Calculated properties

r2SCAN meta-GGA run on BaPt2S3 in P41212 finished: mean electron effective mass = 1.40 m_e
r²SCAN+rVV10 run on BaYb₂Sb₂ in P3̄m1 finished: permittivity at 633 nm (ε1) = 9.8, permittivity at 633 nm (ε2) = 2.5
r²SCAN+rVV10 run on HgSn₄Br₈ in C2/m finished: mean Bader charge (Hg) = 0.01 e, mean Bader charge (Sn) = 1.17 e, mean Bader charge (Br) = -0.59 e
r²SCAN+U run on RbPuSn₂Br₈ in P1̄ finished: sizes of spin moments (with spin-orbit coupling, Pu) = 4.65 μB, net spin moment (with spin-orbit coupling) = 4.86 μB per formula unit
MACE-MPA-0 (machine-learned potential) run on TiO₂ in P6₃/mmc, 8 GPa finished: volume = 22.8 Å³/atom; vs measured: TiO2 (P42/mnm) at ambient pressure: volume 10.39 Å³/atom (diffraction)
r2SCAN meta-GGA run on Rb₃AmF₈ in I4/mmm finished: electron density of states mass = 19 m_e, effective density of conduction states at 300 K = 2.1e+21 per cm³, distance to the next conduction band of its spin = 0.00 eV, distance to the conduction bottom of the other spin = 1.39 eV, hole mass = 15 m_e, hole density of states mass = 9.3 m_e
HSE06 hybrid DFT run on PtPdPb₄ in P4/mmm finished: lowest optical phonon at the zone centre (negative if imaginary) = 34.05 cm⁻¹
r²SCAN+rVV10 run on a-Si₀.₈B₀.₂O₀.₇₆N₀.₇₆ (remark: a learned potential made the glass) finished: harmonic heat capacity (500 K) = 1.00 J/(g K), harmonic heat capacity (600 K) = 1.08 J/(g K)